{"compound": "AlC2Mo2Ti MAX phase", "method": "hybrid DFT (HSE06)", "computed band gap [eV]": 0.00}
{"compound": "Hf-Pt-Ga compound HfPtGa", "space_group": "No. 189", "method": "DFT (r2SCAN)", "wavelength (dip in reflectance) [nm]": 670, "reflectance (dip in reflectance) [%]": 48}
{"compound": "C26H36Cd2N2Se6", "space_group": "No. 2", "method": "r²SCAN+rVV10", "energy above hull [meV/atom]": 161, "cohesive energy [eV/atom]": 4.41, "density [g/cm³]": 2.18}
{"compound": "crystalline Hf3Ta on amorphous HfO2 with 4.5 O/nm² between them", "method": "DFT (r2SCAN)", "remark": "a learned potential made the glass; this method failed its lab check", "effective work function [eV]": 3.589}
{"compound": "NiAs-type MnTe", "method": "DFT (r2SCAN)", "nearest neighbours (Mn–Te) [Å]": 2.90}
{"compound": "rubidium lithium technetium oxide (Rb3LiTc2O8)", "space_group": "No. 164", "method": "r²SCAN shifted to the HSE06 gap", "refractive index at long wavelengths": 1.95, "electronic permittivity": 3.82, "refractive index at 589 nm": 1.43, "birefringence at long wavelengths": 0.093, "birefringence at 589 nm": 0.700, "onset of direct absorption at 1 per μm [eV]": 1.74}
{"compound": "STeZn2", "space_group": "No. 115", "system": "-0.8% uniaxial strain along [001]", "method": "PET-OMAD-S+D3(BJ) (machine-learned potential)", "volume [Å³/atom]": 22.5}
{"compound": "TlAl(CO3)2", "space_group": "R-3", "method": "r²SCAN shifted to the HSE06 gap", "refractive index at 589 nm (across c)": 1.85, "refractive index at 589 nm (along c)": 1.69}
{"compound": "Br4CsOPa", "space_group": "No. 12", "method": "r²SCAN+rVV10", "electrons per atom (filled shells, O 2p)": 4.4, "band centre from the valence band top (filled shells, O 2p) [eV]": -3.10, "electrons per atom (filled shells, Br 4p)": 5.3, "band centre from the valence band top (filled shells, Br 4p) [eV]": -1.09}
{"compound": "glassy Mo70W30", "method": "DFT (r2SCAN)", "remark": "a learned potential made the glass", "density [g/cm³]": 12.527, "mean coordination": 12.968, "mean bond length [Å]": 2.889, "formation energy [eV/atom]": 0.347}
{"compound": "platinum sulfide (PtS2)", "space_group": "No. 186", "system": "at 300 K", "method": "r²SCAN+rVV10", "lattice thermal conductivity (a) [W/(m K)]": 140, "lattice thermal conductivity (b) [W/(m K)]": 140, "lattice thermal conductivity (c) [W/(m K)]": 3.1, "experimental value": "PtS2 (P-3m1): thermal conductivity = 85.6 W/(m K) (film, 4 nm, in the basal plane, 295 K, optothermal Raman)"}
{"compound": "NiSi2", "space_group": "Fm-3m", "system": "Ir substituting for Si, 1 in 16", "method": "DFT (r2SCAN)", "density of states within about 0.4 eV of the Fermi level [states/eV per atom]": 0.292}
{"compound": "stannite Cu2GeHgS4", "space_group": "No. 121", "system": "+2.25% shear strain between [001] and [110]", "method": "DFT (PBEsol)", "lowest optical phonon at the zone centre (negative if imaginary) [cm⁻¹]": 44.53}
{"compound": "Ca-La-Sn compound Ca3La3Sn4", "space_group": "No. 38", "method": "DFT (r2SCAN)", "formation energy [eV/atom]": -0.83}
{"compound": "SiO2–Li2O glass (83 mol% SiO2, 17 mol% Li2O)", "method": "r²SCAN+rVV10", "remark": "a learned potential made the glass; this method failed its lab check; its conductivities tend to be low", "Allen-Feldman thermal conductivity (100 K) [W/(m K)]": 0.476, "Allen-Feldman thermal conductivity (150 K) [W/(m K)]": 0.678, "Allen-Feldman thermal conductivity (200 K) [W/(m K)]": 0.822, "Allen-Feldman thermal conductivity (250 K) [W/(m K)]": 0.926, "Allen-Feldman thermal conductivity (400 K) [W/(m K)]": 1.11, "Allen-Feldman thermal conductivity (500 K) [W/(m K)]": 1.17}
{"compound": "hexagonal Li2O2", "space_group": "No. 194", "method": "DFT (r2SCAN)", "static dielectric constant": 8.6}
{"compound": "Cs8Cd7In8RuF48", "space_group": "Cm", "method": "DFT (r2SCAN)", "bulk modulus [GPa]": 35}
{"compound": "1T-NiTe2", "space_group": "P-3m1", "method": "r²SCAN+rVV10", "lowest optical phonon at the zone centre (negative if imaginary) [cm⁻¹]": 85.09}
{"compound": "Li-Mg-In compound LiMgIn", "space_group": "No. 194", "method": "DFT (r2SCAN)", "magnetic moment [μB/atom]": 0.00}
{"compound": "CaFeSi2O6", "space_group": "C2/c", "method": "hybrid DFT (HSE06)", "computed least direct gap [eV]": 3.70}
{"compound": "Hf-Zr-Rh compound Hf2ZrRh", "space_group": "No. 123", "method": "DFT (r2SCAN)", "resistivity times mean free path along worst axis [×10⁻¹⁶ Ω m²]": 11.7}
{"compound": "rubidium iodide (RbI3)", "space_group": "No. 62", "system": "V_I, site 4c at 0.34 0.25 0.35, in equilibrium with the phases into which the crystal would decompose", "method": "r²SCAN+rVV10 with HSE06 band edges", "remark": "From another starting structure this defect rearranged the whole cell, so a lower form exists, its energies are upper limits, and its levels may be wrong", "formation energy with Fermi level at valence band top (charge +1) [eV]": -0.13, "formation energy with Fermi level at valence band top (charge 0) [eV]": 0.86, "formation energy with Fermi level at valence band top (charge -1) [eV]": 2.13}
{"compound": "neodymium gallium germanide (Nd2Ga2Ge)", "space_group": "No. 63", "method": "DFT (r2SCAN)", "mean ε2 of the transitions between bands from 800 to 2500 nm": 22.4, "mean absorption of a small sphere in water from 700 to 1350 nm [μm² per μm³]": 6.3, "mean absorption of a small sphere in water from 400 to 700 nm [μm² per μm³]": 11.7}
{"compound": "CaGeO5Zr", "space_group": "No. 2", "method": "DFT (r2SCAN)", "electron Frohlich coupling": 2.28, "electron polaron binding [meV]": 166, "electron polaron mass [m_e]": 0.89, "mean longitudinal polar phonon [meV]": 71}
{"compound": "magnesium platinum silicide (MgPt7Si2)", "space_group": "No. 139", "method": "DFT (r2SCAN)", "permittivity at 633 nm (ε1)": -2.9, "permittivity at 633 nm (ε2)": 24}
{"compound": "Sc-Pt-Ga compound Sc2Pt9Ga", "space_group": "No. 123", "method": "DFT (r2SCAN)", "mean Bader basin volume (Sc) [Å³]": 9.0, "mean Bader basin volume (Pt) [Å³]": 17.5, "mean Bader basin volume (Ga) [Å³]": 10.5}
{"compound": "Cs4FeSe4", "space_group": "P42/nmc", "method": "r²SCAN+rVV10", "mean Bader charge (Cs) [e]": 0.78, "mean Bader charge (Fe) [e]": 0.97, "mean Bader charge (Se) [e]": -1.02}
{"compound": "Pm-3m HoTl (110) on a Pnma TiSi (001) substrate", "method": "r²SCAN+rVV10", "work of separation [J/m²]": 2.11, "shortest distance across [Å]": 2.73, "contact potential [eV]": -0.150}
{"compound": "lithium scandium protactinium selenide (LiScPaSe4)", "space_group": "No. 74", "method": "r²SCAN+rVV10", "nearest neighbours (Li–Se) [Å]": 2.59, "nearest neighbours (Sc–Se) [Å]": 2.72, "nearest neighbours (Pa–Se) [Å]": 2.84}
{"compound": "GeSi", "space_group": "No. 160", "method": "DFT (PBEsol)", "volume [Å³/atom]": 21.2}
{"compound": "zircon-type BNbO4", "method": "DFT (PBEsol)", "lowest optical phonon at the zone centre (negative if imaginary) [cm⁻¹]": 140.5, "mean lattice thermal conductivity at 300 K [W/(m K)]": 40.14, "lattice thermal conductivity across the c axis at 300 K [W/(m K)]": 36.11, "lattice thermal conductivity along the c axis at 300 K [W/(m K)]": 48.19, "mean lattice thermal conductivity at 300 K with a single isotope of each element [W/(m K)]": 40.32}
{"compound": "Y-Ni-In-Sn compound Y2NiIn2Sn4", "space_group": "No. 65", "method": "DFT (r2SCAN)", "field gradient Vzz (Y) [×10²¹ V/m²]": 0.99, "field gradient's asymmetry (Y)": 0.20, "field gradient Vzz (Ni) [×10²¹ V/m²]": -0.71, "field gradient's asymmetry (Ni)": 0.97, "quadrupole coupling size (Ni) [MHz]": 2.76, "highest NQR line (Ni) [MHz]": 1.58}